Calculated properties

Compound; Symmetry; System; Method; Remark; Result; experimental value
BaCaCdO3; Cmcm; -; DFT (PBEsol); -; "min. optical phonon freq. at Γ (imag. as negative) -40.79 1/cm; ⟨ε_∞⟩ 4.407; n_∞ (orientational average) 2.099"; -
TiPdPtTe3Se3; R3; -; PET-OMAD-S (machine-learned potential); doubtful: it includes the strain energy of another functional's geometry; mixing enthalpy with respect to R3 Ti2PdTe3Se3 and R3 PdPt2Te3Se3 60.31 meV atom⁻¹; -
Sr2Ir3AuGa4; P-4m2; -; DFT (r2SCAN); -; K_0 111 GPa; -
HgMn3Se3Te; P3m1; -; DFT (r2SCAN); not the ground state; enthalpy of formation -0.7 eV per atom; -
Ba5Si2N6; P212121; P atom occupying a Si lattice site, site 4a at 0.19 0.38 0.15, in equilibrium with the phases into which the crystal would decompose; r2SCAN with HSE06 band edges; further charges may be stable; formation energy (E_F = E_g/2) -0.06 eV; -
brannerite-type ZnV2O6; -; native O interstitial; r2SCAN with HSE06 band edges; further charges may be stable; "zero-phonon transition energy for electron capture by the q = +2 defect 2.40 eV; lattice relaxation energy for electron capture by the +2 charge state 0.90 eV; PL peak position for radiative electron capture by the +2 charge state 1.50 eV; FWHM at 300 K of the luminescence from electron capture by a centre of charge +2 0.60 eV"; -
CaPtCd; Pnma; -; DFT (r2SCAN); -; calculated band gap 0.0 eV; -
Y4GeSe3; Cmmm; -; DFT (r2SCAN); -; enthalpy of formation -1.9 eV per atom; -
LiTlNiF6; P42nm; -; r2SCAN+U; -; "n-type DOS effective mass 0.67 m_0; N_C (300 K) 1.4e+19 cm⁻³; ΔE to next CB (same spin) 0.85 eV; DOS effective mass m*_DOS (holes) 37 m_0; effective density of states for holes at T = 300 K 5.7e+21 cm⁻³; energy offset ΔE to the next same-spin valence band 0.00 eV"; -
ZnSe; I4/m; -; DFT (PBEsol); without LO-TO splitting; highest phonon wavenumber at q = 0 (without LO–TO splitting) 261 1/cm; ZnSe (zinc blende, F-43m): highest zone-centre phonon 205 cm⁻¹ (powder, 300 K, Raman scattering)
CuGaAl4Se8; P-42m; (101) surface, ending in 2 Se over 2 Al, from the bulk band edges; hybrid DFT (HSE06); -; surface ionization potential 6.1 eV; -
ScZrV2O6; P1; -; r2SCAN+U; -; "hull distance 38 meV atom⁻¹; calculated density 4.89 g/cm³"; -
Cm3ReN6; Cmc21; -; DFT (r2SCAN); -; "minimum Re–N interatomic distance 1.81 angstrom; shortest Cm–N bond length 2.24 angstrom"; -
CeEuAgTe3; Cmcm; -; r2SCAN+rVV10; -; "modulus of the Ce atomic spin moment with SO coupling 1.04 Bohr magnetons; modulus of the Eu atomic spin moment with SO coupling 6.87 Bohr magnetons; net spin moment with SOC 7.97 μB per formula unit"; -
VCo2Pt6; C2/m; -; DFT (r2SCAN); -; "minimum V–Pt interatomic distance 2.61 angstrom; minimum Co–Pt interatomic distance 2.65 angstrom; shortest Pt–Pt bond length 2.68 angstrom"; -
B4 MgS; -; -; r2SCAN shifted to the HSE06 gap; -; "RI (long-wavelength limit) 1.97; optical dielectric constant 3.87; refractive index at 589 nm 2.02; optical birefringence (λ → ∞) 0.014; birefringence Δn at 589 nm 0.017; V_d 25"; "MgS (Fm-3m): refractive index 2.271 (at 589 nm, 298 K); MgS (rock-salt, Fm-3m): electronic permittivity 5.11"
CuAu2Zn8; C2/m; -; DFT (r2SCAN); -; "EFG tensor eigenvalue V_zz for Cu 2.23 ×10²¹ V/m²; quadrupole asymmetry parameter for copper 0.68; magnitude of e²qQ/h at the Cu site 11.8 MHz; highest ν_NQR(Cu) 6.36 MHz"; -
Sn4PbSi3; Amm2; -; DFT (PBEsol); -; volume 29 Å3/atom; -
NiAu4S3; P-1; -; r2SCAN+rVV10; -; "calculated density 10.58 g/cm³; energy above the lowest-energy combination of other phases 62 meV atom⁻¹; cohesive energy 3.81 eV per atom; Fermi-level density of states 0.14 per eV per atom"; -
Ti6In2O; C2/m; -; DFT (r2SCAN); -; "d ln M/d ln V 3.71; B 117 GPa"; -
Cu3Au-type Mn3Ge; -; -; HSE12s; -; calculated band gap 0.0 eV; Mn3Ge (phase not stated): band gap 0 eV (a metal, no gap)
Be2Ge2As3P; C2; O atom occupying an As lattice site, site 4c at 0.25 0.24 0.22; r2SCAN with HSE06 band edges; -; "number of unpaired electrons in the 0 charge state 1; number of unpaired electrons in the -1 charge state 0.00; number of unpaired electrons in the -2 charge state 1"; -
SbSe2; R-3m; -; r2SCAN+rVV10; metallic, and in good metals electrons carry most of the heat; "bulk-to-shear modulus ratio 2.39; speed of sound (longitudinal) 2.94 km/s; shear sound velocity 1.52 km/s; Debye velocity 1.70 km/s; Θ_D 170 K; lower limit of lattice thermal conductivity 0.37 W/mK"; -
Cmcm SnSe(010) on I4/mmm XeF2(101); -; -; r2SCAN+rVV10; -; "work of separation 2.25 J/m2; shortest film–substrate distance 1.99 angstrom; interface dipole Δ -2.73 eV"; -
La2MnCo2; Immm; -; DFT (r2SCAN); -; max. atomic-sphere spin moment m_s 3.59 Bohr magnetons; -
BaMn2F6; P-31m; -; r2SCAN+U; -; "bulk-to-shear modulus ratio 3.20; speed of sound (longitudinal) 4.58 km/s; shear sound velocity 2.15 km/s; Debye velocity 2.42 km/s; Θ_D 282 K; lower limit of lattice thermal conductivity 0.76 W/mK"; -
LaScO3; R-3c; on the lattice of LaAlO3; DFT (r2SCAN); -; conduction-band effective mass 0.89 m_0; -
Co4SnSe8; F-43m; -; DFT (r2SCAN); -; volume 21 Å3/atom; -
BaAg4Sn; F-43m; -; DFT (r2SCAN); -; "Drude plasma energy ħΩ_p 0.43 eV; v_F,rms 2.86 ×10⁵ m/s; ρ_0λ product 836 ×10⁻¹⁶ Ω m²"; -
CaCuScSeS2; Cmcm; -; DFT (r2SCAN); -; static relative permittivity 20; -
Ba4IrO6; R-3c; -; DFT (r2SCAN); -; "hull distance 0.0 meV atom⁻¹; cohesive energy 5.32 eV per atom; calculated density 7.25 g/cm³; formation energy E_f calculated with spin–orbit coupling (SOC) -2.396 eV per atom"; -
Ti4GeSi; P4/mcc; neutral Ge-site vacancy, 24-atom cell; DFT (r2SCAN); -; average DOS within approximately ±0.4 eV of the Fermi level 0.692 states/eV per atom; -